When dicalcium ferrite [Ima2, No. 46] is calculated with r2SCAN+U, the electron mass (along c) is 5.7 m_e.

When Zn₂CaSr₂ [P4/mbm, No. 127] is calculated with DFT-r2SCAN, the states at the Fermi level is 0.99 per eV per atom.

When CuLaTeS [P2₁/c, No. 14] (at 300 K) is calculated with DFT-r2SCAN, the frequency below which heat is carried in 100 nm grains (50%) is 44 cm-1 and the frequency below which heat is carried in 100 nm grains (90%) is 120 cm-1.

When In₂Ag₃MgY₃ [Amm2, No. 38] is calculated with DFT-r2SCAN, the interband ε2 (3 eV) is 11 and the interband ε2 (5 eV) is 5.4.

We ran DFT-r2SCAN on Y₅Se₂S₅ [C2/m, No. 12] and found that its interband ε2 (0.5 eV) is 1.5, its interband ε2 (0.75 eV) is 4.4, its interband ε2 (1 eV) is 4.2, its interband ε2 (1.25 eV) is 3.2, its interband ε2 (1.5 eV) is 2.0 and its interband ε2 (2 eV) is 0.87.

We ran r2SCAN+rVV10 on Zr₆CI₁₂ [R-3, No. 148] and found that its electrons per atom (filled shells, Zr 4d) is 3.0, its band centre from the valence band top (filled shells, Zr 4d) is -3.31 eV, its electrons per atom (filled shells, C 2p) is 3.2, its band centre from the valence band top (filled shells, C 2p) is -4.44 eV, its electrons per atom (filled shells, I 5p) is 5.2 and its band centre from the valence band top (filled shells, I 5p) is -3.95 eV.

When Al₂MgCaLi₂N₄ [Pc, No. 7] is calculated with an estimate of Ce³⁺'s light (PBEsol ΔSCF and a learned potential's force constants), the estimated Stokes shift of Ce³⁺ is 0.17 eV and the estimated width of each of Ce³⁺'s two emission bands at 300 K is 178 meV.

We ran r2SCAN with HSE06 band edges on a substitutional Co impurity at the Mg site in WMg₃N₄ [Pmn2₁, No. 31] (site 4b at 0.25 0.33 0.5) and found that its unpaired electrons (charge +2) is 5, its unpaired electrons (charge +1) is 4, its unpaired electrons (charge 0) is 3, its unpaired electrons (charge -1) is 2 and its unpaired electrons (charge -2) is 1.

When C4H6BCrF5N2 [C2/c] is calculated with r2SCAN+rVV10, the density is 1.96 g/cm³.

When PuHg₂CsCl₈ [P-1, No. 2] is calculated with r2SCAN+rVV10, the electron density of states mass is 3.8 m_e, the effective density of conduction states at 300 K is 1.8e+20 per cm³, the distance to the next conduction band of its spin is 0.01 eV, the distance to the conduction bottom of the other spin is 0.09 eV, the hole density of states mass is 17 m_e and the effective density of valence states at 300 K is 1.8e+21 per cm³.

We ran DFT-r2SCAN on a random substitutional alloy of Nb₃SiGa [P4/mbm, No. 127] and found that its volume is 16.3 Å³/atom.

When Pt₃Sr₃Si [C2/m, No. 12] is calculated with DFT-r2SCAN, the volume is 25.1 Å³/atom.

When Sc₂ZnO₄ [Pnma, No. 62] is calculated with DFT-r2SCAN, the shear modulus is 51 GPa and the Young's modulus is 135 GPa.

We ran DFT-HSE06 on Rb5P4 [C2/m] and found that its calculated least direct gap is 0.87 eV.

When ordered YTe₀.₅Se₀.₂₅S₀.₂₅ [P2/m, No. 10] is calculated with DFT-HSE06, the calculated band gap with spin-orbit coupling is 0.00 eV.

When the Pm-3m HoHg(110)/P2₁/c SrNb₂O₆(101) interface is calculated with r2SCAN+rVV10 (remark: this method failed a lab check: work of separation), the work of separation is 2.16 J/m².

We ran r2SCAN with spin–orbit coupling on Ba5As2OS [Cmc21] (remark: The undoped crystal's own electrons and holes change the coefficient by 10 μV/K or more up to 10¹⁸ per cm³ at 900 K, and the second set's often at heavier doping and lower temperature too. Those values hang on the gap, and on giving electrons and holes the same relaxation time. r2SCAN usually makes a gap too narrow. HSE06 gives these bands a gap of 1.12 eV) and found that its undoped conductivity over relaxation time (600 K) is 0.0015 ×10¹⁸ per Ω m s and its undoped conductivity over relaxation time (900 K) is 0.036 ×10¹⁸ per Ω m s.

We ran DFT-HSE06 on Mo3Rh5 [Amm2] (remark: doubtful: the average over energy may be far from the value at the Fermi level itself, and can even change the other way) and found that its density of states within about 0.2 eV of the Fermi level is 0.499 states/eV per atom.

We ran DFT-PBEsol on Al₅Co₄Mn(110) surface [P4/mmm, No. 123] (4.0 Å film) and found that its mean distance to the nearest neighbour is 2.448 Å, its distance between the film's outermost nuclei is 2.416 Å and its shortest distance between two atoms is 2.416 Å.

When neodymium dioxymonocyanamide [P-3m1, No. 164] (at 300 K) is calculated with DFT-r2SCAN, the lattice thermal conductivity (a) is 11 W/(m K), the lattice thermal conductivity (b) is 11 W/(m K) and the lattice thermal conductivity (c) is 5.3 W/(m K).

When CrCoS₂ [P-4m2, No. 115] (at 600 K) is calculated with r2SCAN+rVV10, the cubic forces at classical thermal displacements percent of harmonic is 27, the four phonon percent of heat carrying phonons scattering is 20 and the tunnelling percent of conductivity is 1.

When ordered VNi₂Al₀.₅Ga₂.₅ [I4/mmm, No. 139] is calculated with DFT-PBEsol, the density of states within about 0.4 eV of the Fermi level is 0.518 states/eV per atom, the shear modulus (Hill average) is 70.40 GPa, the Young's modulus (Hill average) is 185.9 GPa, the highest zone-centre vibration of the computed cell is 334.0 cm⁻¹, the energy of mixing from VNi2Al3 and VNi2Ga3 in the P4/mmm structure is -17.51 meV/atom and the Poisson's ratio (Hill average) is 0.320.

We ran r2SCAN shifted to the HSE06 gap on AuCa₂P [P2₁/m, No. 11] and found that its refractive index at 589 nm (along c) is 3.61, its refractive index at 589 nm (perpendicular to the bc plane) is 4.74 and its refractive index at 589 nm (along b) is 4.82.

When PtAgAu2 [Cm] is calculated with DFT-r2SCAN, the absorption of a small sphere in water (400 to 700 nm) is 21 μm²/μm³ and the absorption of a small sphere in water (700 to 1350 nm) is 4.9 μm²/μm³.